Simulation summary

Task: estimate the DFT-LDA result for Sn$_{2}$S$_{3}$Se in #46 (ε$_{biax}$ = -2% in the (001) plane).
Answer: mean atomic volume 22.5 A^3/atom

Q: What does PET-OMat-S (machine-learned potential) give for InAl$_{2}$ intermetallic in #139?
A: The mean atomic volume is 20.3 A^3/atom.

Q: What does EAM (force field) give for TaW$_{7}$ intermetallic in #65?
A: The mean atomic volume is 16.1 A^3/atom.

Task: estimate the hybrid DFT (HSE06) result for MnInSn intermetallic in #107.
Answer: mean atomic volume 23.0 A^3/atom

Task: estimate the PET-OMat-S (machine-learned potential) result for NaNi$_{2}$In$_{2}$ intermetallic in #2.
Answer: mean atomic volume 20.3 A^3/atom

Task: estimate the r2SCAN+U result for the calcium magnesium nickel oxide CaMg$_{6}$NiO$_{8}$ in #123.
Answer: mean atomic volume 9.9 A^3/atom

Task: estimate the DFT (r2SCAN) result for the potassium scandium sulfide K$_{4}$Sc$_{14}$S$_{21}$ in #12.
Answer: mean atomic volume 22.7 A^3/atom

Task: estimate the DFT (r2SCAN) result for LiMoN2 in P63/mmc.
Answer: mean atomic volume 9.5 A^3/atom

Task: estimate the DFT (r2SCAN) result for the indium rhodium titanium oxide InRhTiO$_{5}$ in #14.
Answer: mean atomic volume 11.1 A^3/atom

Q: What does DFT (r2SCAN) give for samarium oxyfluoride in #166?
A: The mean atomic volume is 14.2 A^3/atom.

Task: estimate the DFT (r2SCAN) result for NiGe6 in P-3m1.
Answer: mean atomic volume 19.7 A^3/atom

Q: What does DFT (r2SCAN) give for GdNi$_{3}$ intermetallic in #166?
A: The mean atomic volume is 14.3 A^3/atom.
Experiment gives it a volume of 14.70 Å³/atom (diffraction).